Computed values

[r2SCAN+U] copper vanadium fluoride (CuVF7) [P-1, No. 2]: volume = 13.2 Å³ per atom
[r2SCAN meta-GGA] scheelite scandium vanadate: volume = 10.4 Å³ per atom [expt.: ScVO4 (I41/amd): volume 11.72 Å³/atom (diffraction)]
[r2SCAN meta-GGA] RbSr(CO3)F [P-6m2, No. 187]: calculated band gap = 4.77 eV
[r2SCAN+D4] titanic sulfate (Ti(SO4)2) [P-3, No. 147]: volume = 12.3 Å³ per atom
[HSE06 hybrid DFT] barium iodide (BaI4) [Cmcm, No. 63]: calculated band gap = 2.13 eV
[r2SCAN meta-GGA] double perovskite lanthanum magnesium titanate: density = 6.06 g/cm³, energy above competing phases = -29 meV/atom, cohesive energy = 6.70 eV/atom
[r2SCAN meta-GGA] TlAuTe [P63/mmc], no spin: density = 9.65 g/cm³, cohesive energy = 2.83 eV/atom, states at Fermi level = 0.026 per eV per atom
[the learned potential PET-MAD, at its own relaxed structure and not DFT's] intermetallic RuCuBe2 [Fm-3m, No. 225]: volume by a learned potential = 9.95 Å³ per atom, formation energy by a learned potential = -0.225 eV per atom, energy above rivals by a learned potential = 35 meV per atom
[GGA-PBEsol] NaTiF5 [Immm]: density = 2.63 g/cm³
[GGA-PBEsol] β-tin [I4_1/amd, No. 141], +2.4% (001) biaxial strain (remark: doubtful): energy relative to the unstrained cell = 6.902 meV/atom
[HSE06 hybrid DFT] InGa4AsP4 [Imm2, No. 44]: net magnetic moment = 0.00 μB per atom
[vdW-DF3-opt2] bismuth mercury iodide (Bi2HgI2) [R-3m, No. 166]: density = 8.09 g/cm³, states at Fermi level = 0.40 per eV per atom
[r2SCAN meta-GGA] shandite-type Ni3Sn2S2 [R-3m]: density = 6.95 g/cm³, energy above competing phases = 0 meV/atom, cohesive energy = 4.16 eV/atom, states at Fermi level = 0.41 per eV per atom [expt.: density 6.97 g/cm³ (rhombohedral, calculated from X-ray cell)]
[r2SCAN meta-GGA] LaMnCo4 [Cmmm]: density = 7.68 g/cm³, cohesive energy = 4.37 eV/atom, states at Fermi level = 0.70 per eV per atom
[r2SCAN meta-GGA] intermetallic Ba2Ag2Pb [Immm, No. 71]: net magnetic moment = 0.00 μB per atom
[GGA-PBE] titanium manganese cobalt antimonide (TiMnCo2Sb2) [I-42d, No. 122]: density = 7.61 g/cm³, energy above competing phases = 43 meV/atom, cohesive energy = 4.43 eV/atom, states at Fermi level = 0.54 per eV per atom
[r2SCAN meta-GGA] K3CuO2I [P2_1/m, No. 11]: density = 2.73 g/cm³, energy above competing phases = 116 meV/atom, cohesive energy = 3.15 eV/atom
[r2SCAN meta-GGA] CuAu-ordered GaAlN2: volume = 10.9 Å³ per atom
[PBE0@PBE] Li8Se3S [Pm-3m]: calculated band gap = 4.47 eV
[r2SCAN meta-GGA] potassium cobalt hydride (K2CoH5) [Immm, No. 71]: formation energy = -0.12 eV per atom
[a Pourbaix diagram (r2SCAN, with tabulated energies of ions and oxides)] SrPo6Te2 [P4/nmm, No. 129], pH: 7: driving force to decompose in water at pH 7 and 1.23 V = 2.72 eV per atom, share of its atoms other than O and H that dissolve or leave as gas at pH 7 and 1.23 V = 33 %, volume of the solids with oxygen that it turns into at pH 7 and 1.23 V, over its own = 0.8
[r2SCAN+rVV10] CsNbMo2S6 [Amm2]: shear modulus = 19 GPa, Young's modulus = 48 GPa
[DFT-LDA] indium gallium aluminum antimonide (In2GaAl2Sb5) [Imm2, No. 44] (remark: doubtful: it includes the strain energy of another functional's geometry): formation energy = -0.10 eV per atom
[AM05] ilmenite-type lithium tantalate(11-20) slab [R-3, No. 148], d_slab = 10.5 Å: surface energy = 1.09 J/m²
[r2SCAN meta-GGA] tin silicide (SnSi5) [I-4m2, No. 119], +3% (001) biaxial strain: lattice constant a = 4.090 Å, lattice constant c = 16.55 Å, density = 3.109 g/cm³, mean distance to the nearest neighbour = 2.441 Å, shortest distance from Si to its first shell of neighbours = 2.413 Å, longest distance from Si to its first shell of neighbours = 2.573 Å
[r2SCAN meta-GGA] intermetallic CsCaBi [P4/nmm, No. 129]: formation energy = -0.92 eV per atom
[r2SCAN with spin-orbit coupling] thallium tin oxide (Tl2SnO2) [R-3m, No. 166]: inversion energy by r2SCAN (negative if inverted) = -0.09 eV
[PET-MAD-S 1.6 (machine-learned potential)] Ru2CuAl [Fm-3m]: bulk modulus = 209 GPa
[r2SCAN+rVV10] Tl2HgSiTe4 [P4/nbm, No. 125]: density = 7.55 g/cm³, energy above competing phases = 26 meV/atom, cohesive energy = 2.77 eV/atom [expt.: Tl2HgSiTe4 (tetragonal, I-42m): density 7.687 g/cm³ (X-ray density)]
[GGA-PBE] intermetallic WMoRe2 [P4/mmm, No. 123]: density = 17.46 g/cm³, cohesive energy = 7.50 eV/atom, states at Fermi level = 0.95 per eV per atom
[r2SCAN+rVV10] Ca2CuPI2 [P6_3/mmc, No. 194]: density = 4.30 g/cm³, cohesive energy = 3.88 eV/atom
[r2SCAN+rVV10] cesium lutetium sulfide (CsLuS2) [P6_3/mmc, No. 194]: static dielectric constant = 11.1